monoclinic Ba$_2$N$_2$H [C2/c, No. 15], (001) in-plane biaxial strain of +2% by vdW-DF2 → volume per atom 22.9 Å³/atom
monoclinic CsAuSe$_3$ [C2/c, No. 15] by DFT (PBEsol) → volume per atom 30.2 Å³/atom [expt.: volume 31.67 Å³/atom (diffraction)]
InGa2Se2 [R3m] by HSE06 hybrid DFT → volume per atom 23.5 Å³/atom
rhombohedral caesium hexafluorobromate [R$\bar{3}$m, No. 166] by DFT-LDA → volume per atom 16.0 Å³/atom [expt.: CsBrF6 (R-3): volume 17.48 Å³/atom (diffraction)]
PaSeBr2 [P21/m] by r2SCAN+rVV10 → volume per atom 34.3 Å³/atom
tetragonal Sr$_5$Zn$_2$Bi [I4/mcm, No. 140] by r2SCAN meta-GGA → volume per atom 36.3 Å³/atom
tetragonal YPd$_2$Ge$_2$ [I4/mmm, No. 139] by r2SCAN meta-GGA → volume per atom 18.2 Å³/atom
rhombohedral NaClF$_6$ [R$\bar{3}$, No. 148] by r2SCAN meta-GGA → volume per atom 12.2 Å³/atom